First-principles data

formula	symmetry	system	method	remark	result	experiment
PuCu₂Rb₂S₄	C2/m	-	DFT-r2SCAN	-	net moment 0.00 μB per atom	-
Co2MnAl	Fm-3m	(111) surface, ending in half a plane of Co over Al	DFT-r2SCAN	-	work function 4.27 eV	-
Cu₂PtMn	I4/mmm	+3% uniaxial strain along [110]	DFT-PBEsol	-	density of states within about 0.2 eV of the Fermi level 0.413 states/eV per atom; mean Fermi velocity 5.855 10⁵ m/s; spin polarisation near the Fermi level -15.36 %; largest spin moment on one atom 3.681 μB; energy relative to the unstrained cell 6.036 meV/atom; uniaxial stress, positive in tension 4.821 GPa	-
TiYGe	P4/nmm	-	MACE-MPA-0 (machine-learned potential)	-	elastic constant C44 55.47 GPa; Poisson's ratio (Hill average) 0.230; longitudinal speed of sound in a polycrystal 5.286 km/s; transverse speed of sound in a polycrystal 3.130 km/s; elastic Debye temperature 374.7 K	-
AlVHf	Cmcm	-	DFT-r2SCAN	-	states at the Fermi level per eV per atom of its element (Hf 5d) 0.54; states at the Fermi level per eV per atom of its element (V 3d) 0.89; states at the Fermi level per eV per atom of its element (Al 3p) 0.12	-
SrPbCN₂Cl₂	Cm	-	DFT-r2SCAN	-	energy above hull 6 meV/atom; cohesive energy 4.71 eV/atom; density 4.50 g/cm³; formation energy with spin-orbit coupling -1.177 eV/atom	-
amorphous Al–N (50 at.% Al and 50 at.% N)	-	Tiᵢ, mean over sites, Fermi level at the valence band's top, against ω-Ti	DFT-r2SCAN	the same calculation in HSE06 failed its lab check in oxides; a learned potential made the glass	formation energy (charge +3) -1.96 eV; formation energy (charge +2) -1.10 eV; formation energy (charge +1) 0.59 eV; formation energy (charge 0) 2.69 eV	-
C14 Laves phase Re₂Sc(0001)	-	Re termination above Sc and, on the other side, Sc termination above 3 Re	DFT-r2SCAN	-	mean surface energy 2.77 J/m²; mean tensile surface stress averaged over directions 2.5 N/m	-
FeWV₂	P4/mmm	-	DFT-r2SCAN	-	energy of formation -0.04 eV per atom	-
Sr2PuBr6	C2/m	-	r2SCAN+rVV10	-	layer ionisation energy 3.19 eV; layer electron affinity 2.76 eV; layer net moment 6 μB per formula unit; layer thickness between outermost nuclei 3.19 Å; layer spacing in the crystal 6.16 Å; shortest contact between layers 3.95 Å	-
Pt₂Mg₄LaBa	Amm2	-	DFT-r2SCAN	-	computed band gap with spin-orbit coupling 0.00 eV	-
TiAg₂Cs₂S₄	P4₂/mcm	-	DFT-HSE06	-	computed least direct gap 2.88 eV; computed band gap with spin-orbit coupling 2.39 eV	optical gap = 2.44 eV (at an unstated temperature, from optical measurements)